DFT results

When Sr4PdPt (space group #141) is calculated with r²SCAN, the 4d orbital population per Pd atom (occupied states) is 9.8, the band center ε_4d − E_F of occupied Pd states is -2.81 eV, the 5d orbital population per Pt atom (occupied states) is 9.6 and the band center ε_5d − E_F of occupied Pt states is -2.91 eV.
When BCl (space group #137) (P = 1.5 GPa) is calculated with r2SCAN+D3(BJ) (remark: without LO-TO splitting), the highest phonon wavenumber at q = 0 (without LO–TO splitting) is 1389 cm⁻¹. Experimentally, BCl (P42/nmc) at ambient pressure has a highest zone-centre phonon of 1302 cm⁻¹ (Raman and infrared spectroscopy).
When C9H9CuNO2S (space group #2) is calculated with r2SCAN+rVV10 shifted to the HSE06 gap, the computed energy difference ΔE (absorption onset minus band gap) is 0.07 eV, the photon energy hν at the 10 per micron onset of direct absorption is 2.71 eV, the linear absorption coefficient (direct transitions, 589 nm) is 0.00 per μm and the limiting efficiency of a 0.5-micrometre-thick solar cell based on the direct absorption spectrum is 7.9 %.
When the (1 0 0) face of La4Mg7Ge6 (space group #12) (terminated by La over Mg) is calculated with r²SCAN, the direction-averaged surface stress (tensile positive) is 1.1 N/m.